First-principles data

r2SCAN gives yttrium aluminum antimonide (Y4AlSb) (space group No. 216) a theoretical E_gap of 0.00 eV.

r2SCAN predicts that V3MoFe2 intermetallic (space group No. 65) has a theoretical E_gap of 0.00 eV.

HSE06 predicts that a random alloy of Bi0.75Sb1.25S3 (space group Pnma) has a theoretical E_gap of 1.96 eV.

MS-B86bl gives ZrAu4 intermetallic (space group No. 87) (biaxially strained by +2% in the (001) plane, cell otherwise fixed) a theoretical E_gap of 0.00 eV.

HSE06 predicts that AgMg2GaTe4 (space group I-42m) has a theoretical E_gap of 2.12 eV.

r2SCAN predicts that Ru3Pt3Ga intermetallic (space group No. 166) has a theoretical E_gap of 0.00 eV.

r2SCAN gives Na5RhO5 (space group C2/m) a theoretical E_gap of 0.00 eV.

HSE06 predicts that KTlS5 (space group Cm) (on the lattice of RbTlS5) has a theoretical E_gap of 2.38 eV.

r2SCAN predicts that titanium gallium carbide (Ti3GaC) (space group No. 221) has a theoretical E_gap of 0.00 eV.

HSE06 gives SrMg4Te5 (space group P213) a theoretical E_gap of 3.09 eV.

HSE06+D3 gives As2Se3 (space group No. 166) a theoretical E_gap of 0.59 eV. Measurements on As2Se3 (amorphous) find an optical gap of 1.73 eV (optical absorption and reflectivity).

HSEsol gives ordered CuGaTe1.5S0.5 (space group No. 5) a theoretical E_gap of 1.49 eV.

HSE06 predicts that strontium magnesium titanium oxide (SrMg2Ti2O7) (space group No. 44) (8 GPa) has a theoretical E_gap of 3.72 eV.

PBEsol+D3(BJ) predicts that high-temperature hexagonal BaAl2O4 (under uniaxial strain of +3% in the [0001] direction) has a theoretical E_gap of 3.95 eV. In the lab, BaAl2O4 (P63) shows an optical gap of 6.5 eV (roughly, at 10 K, by ultraviolet excitation spectroscopy, on a powder).

HSE06 gives a random substitutional alloy of BaZr0.762Ti0.238O3 (space group No. 221) a theoretical E_gap of 4.27 eV.

HSE06 predicts that Be3Ge2SiAs6 (space group I-42d) has a theoretical E_gap of 1.37 eV.